DFT results

Task: estimate the r2SCAN+U result for Mn4 O26 Pd9 (P2/m, #10).
Answer: formation energy from the elements -0.90 eV per atom

Task: estimate the GGA-PBEsol result for Ag1 Al1 Cu1 Ti1 (P4mm, #99) (remark: without LO-TO splitting).
Answer: highest phonon wavenumber at q = 0 (without LO–TO splitting) 309 cm⁻¹

Q: What does r²SCAN give for Nb3 S6 Sn1 (P6$_{3}$/mcm, #193)?
A: The magnetic moment is 0.00 μ_B/atom.

Q: What does GGA-PBE give for Au1 Er1 O1 (R$\bar{3}$m, #166)?
A: The formation energy from the elements is -2.22 eV per atom.

Q: What does r2SCAN+rVV10 give for N1 O1 U1 (R$\bar{3}$m, #166)?
A: The formation energy from the elements is -2.65 eV per atom.

Q: What does r2SCAN+rVV10 give for L10 PdAu (P4/mmm, #123)?
A: The V/N is 16.0 Å³/atom.

Task: estimate the r²SCAN result for Mg2 Pt4 Si1 (I4/mmm, #139).
Answer: density 13.08 g/cm³, energy relative to competing phases 43 meV atom⁻¹, cohesive energy (E$_{coh}$) 5.21 eV per atom and Fermi-level density of states 0.26 per eV per atom

Task: estimate the LDA result for O8 Pb1 Si3 (Cmmm, #65).
Answer: theoretical E$_{g}$^dir 1.431 eV

Task: estimate the r2SCAN+U result for Co1 Cs1 K1 O3 (Cmcm, #63).
Answer: magnetic moment 0.00 μ_B/atom

Q: What does r²SCAN give for Li2AgF3 (P-3m1)?
A: The V/N is 9.9 Å³/atom.

Task: estimate the r²SCAN result for Fe1 O5 Rb2 V1 (P2$_{1}$2$_{1}$2$_{1}$, #19).
Answer: largest site-resolved magnetic moment 3.50 Bohr magnetons, magnetic polarization J 0.00 T and energy of the lowest non-ferromagnetic order relative to the ferromagnetic state -307 meV per magnetic atom

Task: estimate the r2SCAN result for a crystal of Cu$_{2}$O with potassium doping of 10^20.2 per cm³, thermally annealed at 400 °C following 950 °C growth at anion share 1 under hydrogen at 10^−1 bar (remark: hydrogen from H2 or its compound with the anion, whichever gives it the lower chemical potential).
Answer: E$_{A}$ − E$_{V}$ 0.145 eV

Task: estimate the r²SCAN result for D8m pentatungsten trisilicide.
Answer: formation energy from the elements -0.16 eV per atom
As measured, it has a formation enthalpy of -32.16 kcal/mol (298 K).

Task: estimate the GGA-PBEsol result for As1 K2 O6 Ta1 (Fm$\bar{3}$m, #225).
Answer: ν$_{H}$ 0.211, polycrystalline longitudinal sound velocity 7.806 km s⁻¹, polycrystalline shear wave velocity 4.722 km s⁻¹ and Debye temperature derived from elastic moduli 689.7 K

Task: estimate the optB88-vdW result for a sheet of GeBiSbTe4 (R3m) (1 layer).
Answer: energy of cleavage 0.42 J m⁻²

Task: estimate the GGA-PBEsol result for GaAsO4 (I-4).
Answer: V/N 16.3 Å³/atom
Measurements on GaAsO4 (P3121) find a volume of 13.63 Å³/atom (293 K, diffraction).